First-principles data

[r²SCAN] FeRb2O4 in Pnma: volume = 18.2 Å³/atom
[r²SCAN+rVV10] Ac3AlBaTe3 in Pm-3m: volume = 38.6 Å³/atom
[r²SCAN+rVV10] Hf2BaSe4 in C2/m: volume = 27.0 Å³/atom
[GGA-PBE] ordered K1.5Li0.5PdO3 in C2/m, non-spin-polarized: volume = 12.9 Å³/atom
[r²SCAN+rVV10] Zr2CCl2 in P-3m1: volume = 18.3 Å³/atom
[r²SCAN] AlPd2Ge in Fm-3m: volume = 14.7 Å³/atom
[r²SCAN] CdLi2GeO4 in I-42m: volume = 11.4 Å³/atom [experimental value: CdLi2GeO4 (Pmn21): volume = 11.65 Å³/atom (diffraction)]
[GGA-PBE] rock-salt MgSe in Fm-3m, under uniaxial strain of +3% in the [110] direction: volume = 21.8 Å³/atom
[r²SCAN] LiFeCoGe in I-4m2: volume = 11.9 Å³/atom
[r²SCAN] SnInAg in R3m: volume = 23.4 Å³/atom
[GGA-PBE] AgS4 in C2: volume = 29.4 Å³/atom
[r²SCAN] ordered Ti2In0.5Al0.5N in P-3m1: volume = 13.7 Å³/atom